DFT results

| formula | symmetry | method | remark | result |
|---|---|---|---|---|
| SrFe(PO4)F2 | P21/c | r2SCAN+U | - | energy above hull (E_hull) 0.0 meV/atom; theoretical density 4.19 g/cc |
| YBiRu₂O₇ | Imma, #74 | r²SCAN | One compound that might be among its lowest competing phases, Bi15Ru16O55 (from the Materials Project, space group Cm, with 172 atoms in its primitive cell), went uncalculated, so the energy above the hull may be too low | energy above hull (E_hull) 7 meV/atom |
| Mg(O2)F2 | C2/m | r2SCAN+rVV10 | - | energy above hull (E_hull) 81 meV/atom; E_coh 4.13 eV per atom; theoretical density 2.40 g/cc |
| Cs₂Ac₂IrO₇ | R3̄c, #167 | r²SCAN | - | energy above hull (E_hull) 0.0 meV/atom; E_coh 5.22 eV per atom; theoretical density 8.05 g/cc; formation energy E_f calculated with spin–orbit coupling (SOC) -2.269 eV per atom |
| Sr₃MgPdO₆ | R3̄c, #167 | r²SCAN | - | energy above hull (E_hull) 0.0 meV/atom; E_coh 5.02 eV per atom; theoretical density 5.51 g/cc |
| SbO₂H₅F₆ | P1̄, #2 | r2SCAN+rVV10 | - | energy above hull (E_hull) 0.0 meV/atom; E_coh 3.66 eV per atom; theoretical density 3.13 g/cc; formation energy E_f calculated with spin–orbit coupling (SOC) -1.835 eV per atom |
| Ti₂Mn₂Ir₂GeSi | P4̄m2, #115 | r²SCAN | - | energy above hull (E_hull) 131 meV/atom; E_coh 5.45 eV per atom; theoretical density 11.03 g/cc; formation energy E_f calculated with spin–orbit coupling (SOC) -0.611 eV per atom |
| Tl₂BeSnSe₄ | I4̄, #82 | r2SCAN+rVV10 | - | energy above hull (E_hull) 59 meV/atom; E_coh 3.40 eV per atom; theoretical density 6.48 g/cc; formation energy E_f calculated with spin–orbit coupling (SOC) -0.499 eV per atom |
| C₁₄H₇Cl₂FN₂O₃ | P1̄, #2 | r2SCAN+rVV10 | - | energy above hull (E_hull) 345 meV/atom; E_coh 5.25 eV per atom; theoretical density 1.76 g/cc |
| La₂EuB₁₀O₁₉ | C2, #5 | r²SCAN | - | energy above hull (E_hull) 0.0 meV/atom; E_coh 6.85 eV per atom; theoretical density 4.14 g/cc |
| InGaTeO₆ | P3̄1c, #163 | r²SCAN | - | energy above hull (E_hull) 14 meV/atom; E_coh 4.34 eV per atom; theoretical density 6.59 g/cc; formation energy E_f calculated with spin–orbit coupling (SOC) -1.605 eV per atom |
| KCrP₂S₇ | C2, #5 | r²SCAN | - | energy above hull (E_hull) 0.0 meV/atom; E_coh 3.61 eV per atom; theoretical density 2.37 g/cc |
| MgInGaSe₄ | I4̄, #82 | r2SCAN+rVV10 | - | energy above hull (E_hull) 7 meV/atom; E_coh 3.53 eV per atom; theoretical density 4.62 g/cc |
| Ag2CuI3 | Cmc21 | r2SCAN+rVV10 | - | energy above hull (E_hull) 25 meV/atom; E_coh 2.69 eV per atom; theoretical density 5.76 g/cc; formation energy E_f calculated with spin–orbit coupling (SOC) -0.204 eV per atom |
| RbCuTe | C2/m | r2SCAN+rVV10 | - | energy above hull (E_hull) 3 meV/atom; E_coh 3.17 eV per atom; theoretical density 4.87 g/cc; formation energy E_f calculated with spin–orbit coupling (SOC) -0.679 eV per atom |
| Ge4SiSe6 | Cc | r2SCAN+rVV10 | - | energy above hull (E_hull) 131 meV/atom; E_coh 3.57 eV per atom; theoretical density 4.37 g/cc |